[r²SCAN+rVV10] Cu1 P2 Se1 (Pbca): volume = 18.9 Å³ per atom
[r²SCAN] Ge5 Tc3 (Pnna): volume = 15.3 Å³ per atom
[r²SCAN+U] Fe2 O9 Sr3 Ti1 (P-3m1): volume = 11.6 Å³ per atom
[r²SCAN] PtZnSn (F-43m): volume = 19.5 Å³ per atom
[r²SCAN] Sc5Ni4Pt (P4/mmm): volume = 16.0 Å³ per atom
[r²SCAN] ZnGa2Se3S (P1): volume = 23.4 Å³ per atom
[PET-MAD-S 1.6 (machine-learned potential)] Sn3Mg2Se2Te3 (Immm), +1.5% biaxial strain in the (001) plane: volume = 28.6 Å³ per atom
[r²SCAN] Cr3 Ru1 V2 (R-3m): volume = 12.9 Å³ per atom
[GGA-PBEsol] Au1 S3 Sn1 Y1 (Cmcm), +0.75% equibiaxial strain in (001): volume = 23.7 Å³ per atom
[PET-OMat-S (machine-learned potential)] Ga1 Ni1 Se2 (P-4m2), at a pressure of 1.5 GPa: volume = 21.2 Å³ per atom
[mBEEF] Bi1 K2 Na1 (F-43m): volume = 35.1 Å³ per atom
[r²SCAN+rVV10+SOC] Be2 Cd1 Pb1 Se4 (I-4): volume = 23.4 Å³ per atom
[r²SCAN] Ag6 F12 Li1 (R-3): volume = 13.9 Å³ per atom
[r²SCAN+U+rVV10] TlCrSnCl6 (P312): volume = 29.3 Å³ per atom
[r²SCAN] Au3B2 (Imma): volume = 14.4 Å³ per atom
[r²SCAN] silver(III) fluoride (C2/c): volume = 14.2 Å³ per atom
[r²SCAN+U+rVV10] CsKFeBr4 (P-1): volume = 34.4 Å³ per atom
[r²SCAN] CsNa2TcO4 (I-42m): volume = 17.6 Å³ per atom
[r²SCAN] La8 Rh2 Ru1 (C2/m): volume = 33.4 Å³ per atom
[r²SCAN] Sc3AuZn8 (R3m): volume = 16.0 Å³ per atom
[GGA-PBEsol] Cd1 Te4 Zn3 (I-42m): volume = 29.4 Å³ per atom
[r²SCAN] Au1 Cs1 H3 N1 (C2/c): volume = 18.0 Å³ per atom
[r²SCAN] PbO (Aem2): volume = 20.3 Å³ per atom [observed: PbO (P4/nmm): volume 19.63 Å³/atom (78 K, diffraction)]
[r²SCAN] Ca1 Ni2 Si1 (P63/mmc): volume = 16.7 Å³ per atom [observed: volume 17.16 Å³/atom (diffraction)]
[rVV10] In2Sb2Te5Se (Pm): volume = 32.2 Å³ per atom
[HSE] Li2V3O5 (P42/m): volume = 8.9 Å³ per atom
[MACE-MPA-0 (machine-learned potential)] Cr1 Ir3 Ru2 (Amm2): volume = 13.9 Å³ per atom
[GGA-PBEsol] Cs2 Ni1 Rh2 S4 (Cmme), -2.4% equibiaxial strain in (001): volume = 23.5 Å³ per atom
[r²SCAN+rVV10] C2 Cr3 Nb2 (C2/m): volume = 10.9 Å³ per atom
[r²SCAN+rVV10] Be2 Cd1 S3 (Fdd2): volume = 17.4 Å³ per atom
[GGA-PBEsol] Hf1 Mo4 N4 Zr3 (I4mm): volume = 13.1 Å³ per atom
[r²SCAN+rVV10] Cs2 Cu2 Se4 Ti1 (P42/mcm): volume = 26.9 Å³ per atom [observed: volume 27.08 Å³/atom (153 K, diffraction)]